tetragonal Ti₃VRu₂ (P4/mmm)
functional: r2SCAN meta-GGA
compression modulus: 177 GPa

orthorhombic LaMn₂C₂ (Fddd)
functional: r2SCAN meta-GGA
d ln M/d ln V: 2.63
inverse volume compressibility: 115 GPa

tetragonal ZnCrIrO₆ (P4₂nm)
functional: r2SCAN meta-GGA
Vzz(Zn): 1.16 ×10²¹ V/m²
abs(CQ) for Zn: 3.42 MHz
highest ν_NQR(Zn): 0.987 MHz
Vzz(Cr): -2.71 ×10²¹ V/m²
quadrupole asymmetry parameter for chromium: 0.06

orthorhombic Fr₂Sb₃ (Fmmm)
functional: HSE06 hybrid DFT
theoretical smallest direct band-gap energy Eg,dir: 0.70 eV
bandgap calculated with spin–orbit coupling (SOC): 0.61 eV
theoretical direct gap Eg,dir with spin-orbit coupling included: 0.63 eV

tetragonal Ta₁₀NbPd (P4/mmm)
functional: DFT (PBEsol)
mean atomic volume: 17 Å^3/atom

SrPd2GaSb (P4/nmm)
functional: r2SCAN meta-GGA
formation energy per atom: -0.8 eV atom⁻¹

monoclinic PrTbYb₂S₆ (P2₁/m), at T = 300 K
functional: r²SCAN+rVV10
size of cubic forces relative to harmonic forces in per cent for classical thermal motion: 19
4ph percentage of the scattering rate of heat-carrying modes: 5
coherence contribution to lattice thermal conductivity in percent: 3

hexagonal Cr₂AlC(0001)/tetragonal TeO₂(110), coincidence cell 2
functional: r²SCAN+rVV10 with HSE06 band edges
remark: this method failed a lab check: a barrier's change between two metals on one substrate
electron Schottky barrier: 1.90 eV
hole Schottky barrier: 2.22 eV

monoclinic TiNb₅C₄ (C2/m)
functional: r2SCAN meta-GGA
EPC constant λ: 0.35
proportion of the total e-ph coupling strength λ carried by the three lowest-lying branches: 32 %
SC transition temperature (Tc): 0.15 K
superconducting critical temperature Tc (anisotropic calculation): 0.18 K
critical temperature Tc estimated with McMillan's equation: 0.18 K
Allen-Dynes superconducting critical temperature: 0.18 K

cubic Nb₂Co₆B (Fm-3m)
functional: r2SCAN meta-GGA
d ln M/d ln V: 6.37
inverse volume compressibility: 216 GPa

hexagonal Ba₂Mn₂Sb₂O (P6₃/mmc), at T = 600 K
functional: r²SCAN+rVV10
heat-carrier mean free path (median): 14 nm
median heat-carrier speed: 1.8 km s⁻¹
median relaxation time of heat-carrying phonons: 8.0 ps

monoclinic C₁₈H₁₄F₄I₂N₄ (C2/m)
functional: r²SCAN+rVV10
abs(CQ) for I: 2228 MHz
highest ν_NQR(I): 666 MHz
Vzz(F): 28.4 ×10²¹ V/m²
quadrupole asymmetry parameter for fluorine: 0.15

orthorhombic Ca₆PtAg (Amm2)
functional: PET-OMAD-S (machine-learned potential)
G_Hill: 13.13 GPa
VRH-averaged elastic modulus E: 33.67 GPa
Poisson's ratio (Hill): 0.282
vL (polycrystal): 3.450 km s⁻¹
polycrystalline shear wave velocity: 1.900 km s⁻¹
θD from the mean sound velocity: 200.7 K

orthorhombic SrTiO₃ (Imma), Ti interstitial
functional: r²SCAN with HSE06 band edges
remark: further charges may be stable; By its imaginary polar vibration the perfect crystal would distort at 0 K, and these numbers are for the undistorted form
emission FWHM at 300 K for hole capture in charge state +3: 0.53 eV

tetragonal Y₂Hf₂O₅S₂ (I4/mmm), negative charge carriers (e⁻)
functional: r²SCAN+SOC
S (600 K, doping 1e+18 cm⁻³): -548 μV/K
S (600 K, doping 1e+19 cm⁻³): -350 μV/K
S (600 K, doping 1e+20 cm⁻³): -161 μV/K
S (600 K, doping 1e+21 cm⁻³): -61 μV/K

Te-As glass (12 at.% As, balance Te)
functional: r²SCAN+rVV10
remark: a learned potential made the glass
density: 5.657 g/cc
Young's modulus: 18.780 GPa
mean coordination number (MCN): 2.323
mean bond length: 2.791 Å
energy of formation ΔEf: 0.127 eV atom⁻¹

triclinic TaRuNiCu (P-1)
functional: rev-vdW-DF2
theoretical band gap: 0.0 eV

tetragonal ZrS (P4/nmm), (110) biaxial strain, ε = +1.6%
functional: rSCAN
mean atomic volume: 18 Å^3/atom
measured: unstrained ZrS (P4/nmm): volume 19.88 Å³/atom (diffraction)

Ca2ZrS4 (Pbam), (100) surface, ending in S over S and Ca, from the bulk band edges
functional: HSE06 hybrid DFT
surface electron affinity χ: 3.9 eV

monoclinic Ba(BF₄)₂ (C2/m), F interstitial
functional: r²SCAN with HSE06 band edges
PL FWHM (300 K, electron capture, initial charge 0): 0.97 eV

cubic Cd₃BeSe₄ (P-43m), vacancy on the Cd sublattice
functional: r²SCAN+rVV10 with HSE06 band edges
remark: further charges may be stable
charge-state transition level (+2/0) referenced to the VBM: 0.36 eV
charge-state transition level (+2/0) under the CBM: 1.76 eV
charge-state transition level (-1/-2) referenced to the VBM: 1.12 eV
charge-state transition level (-1/-2) under the CBM: 1.00 eV

monoclinic PbTh(AsO₄)₂ (C2/m)
functional: r2SCAN meta-GGA
Vzz(As): -7.98 ×10²¹ V/m²
quadrupole asymmetry parameter for arsenic: 0.35
abs(CQ) for As: 60.0 MHz
highest ν_NQR(As): 30.6 MHz

Y3TiAl8 (R3m)
functional: r2SCAN meta-GGA
shortest Al–Al distance: 2.69 Å
first-neighbor distance r(Y–Al): 3.12 Å
first-neighbor distance r(Ti–Al): 3.16 Å

orthorhombic CaAu₅Ga₂ (Immm)
functional: r2SCAN meta-GGA
mean atomic volume: 20 Å^3/atom

cubic Ca₄MgCu (F-43m)
functional: r2SCAN meta-GGA
mean atomic volume: 32 Å^3/atom

trigonal Sc₂TiGa (P-3m1)
functional: r2SCAN meta-GGA
remark: the magnetic order is undecided
net magnetic moment μ: 0.2 Bohr magnetons per atom

tetragonal Bi₂NiO₆ (P4₂/mnm)
functional: r²SCAN+U
number of electrons in occupied 6s states per Bi atom: 1.0
Bi 6s-band center vs. VBM (occupied states): -9.04 eV
number of electrons in occupied 6p states per Bi atom: 1.1
Bi 6p-band center vs. VBM (occupied states): -4.19 eV
number of electrons in occupied 3d states per Ni atom: 8.1
Ni 3d-band center vs. VBM (occupied states): -2.19 eV

olivine-type Mg₂SiS₄ (Pnma), Si interstitial
functional: r²SCAN with HSE06 band edges
PL FWHM (300 K, electron capture, initial charge +1): 0.45 eV

tetragonal ScCr₂Zn (P4/nmm)
functional: r2SCAN meta-GGA
mean atomic volume: 16 Å^3/atom

orthorhombic Zr₂Ti₃In₃ (Immm)
functional: r2SCAN meta-GGA
stiffness matrix element C44: 72.7 GPa
stiffness matrix element C55: 74.7 GPa
stiffness matrix element C66: 68.5 GPa

monoclinic Sc₃AsTe (P2₁/m)
functional: r2SCAN meta-GGA
mean Bader charge on scandium atoms: 1.23 e
mean Bader charge on arsenic atoms: -2.10 e
mean Bader charge on tellurium atoms: -1.59 e

CdSnSbP (I212121)
functional: HSE06+SOC
Seebeck coefficient Sa of the undoped material at 300 K: -317 μV/K
Seebeck coefficient Sa of the undoped material at 600 K: -182 μV/K
Seebeck coefficient Sa of the undoped material at 900 K: -127 μV/K
Seebeck coefficient Sb of the undoped material at 300 K: -335 μV/K
Seebeck coefficient Sb of the undoped material at 600 K: -178 μV/K
Seebeck coefficient Sb of the undoped material at 900 K: -120 μV/K